| Crystal | Space group | Case | Functional | Atomic volume [Å^3/atom] | expt. |
|---|---|---|---|---|---|
| NaBF4 | I-42m, No. 121 | - | r2SCAN meta-GGA | 11.5 | NaBF4 (Cmcm): volume = 12.11 Å³/atom (diffraction) |
| rock-salt BaTe | Fm-3m | - | PET-MAD-S 1.6 (machine-learned potential) | 43.7 | volume = 42.62 Å³/atom (diffraction) |
| KI2O5F | Cm, No. 8 | - | r²SCAN+rVV10 | 18.4 | - |
| Ca3Mn2ZnP4 | P3m1, No. 156 | - | r²SCAN+rVV10 | 21.2 | - |
| SrCa2PbO | Pmma, No. 51 | - | r2SCAN meta-GGA | 24.3 | - |
| PbGe2Se2 | P-3m1, No. 164 | - | r²SCAN+rVV10 | 27.8 | - |
| cubic HgF2 | - | - | DFT (PBEsol) | 14.2 | volume = 14.17 Å³/atom (diffraction) |
| RbAu | Pnma, No. 62 | - | r²SCAN+rVV10 | 34.6 | RbAu (Pm-3m): volume = 34.64 Å³/atom (diffraction) |
| Ta2VNbC2 | P3m1, No. 156 | - | r2SCAN meta-GGA | 13.2 | - |
| Na2AlBC2 | P-6m2, No. 187 | at 4 GPa | DFT-LDA | 11.2 | - |
| Pb6Cu2Sn2Se9 | R-3m, No. 166 | - | r2SCAN meta-GGA | 26.8 | - |
| NaGeBr3 | R-3, No. 148 | - | r2SCAN meta-GGA | 32.3 | - |
| K2CoH5 | Fmm2 | - | r2SCAN meta-GGA | 16.3 | - |
| CsCl-type InRh | Pm-3m | - | r2SCAN meta-GGA | 16.4 | volume = 16.32 Å³/atom (diffraction) |
| K3OI | Pm-3m, No. 221 | - | DFT (PBEsol) | 29.2 | volume = 29.49 Å³/atom (diffraction) |
| TiP-type ZrAs | - | at 8 GPa | PET-OMat-S (machine-learned potential) | 19.4 | ZrAs (P63/mmc) at ambient pressure: volume = 20.16 Å³/atom (diffraction) |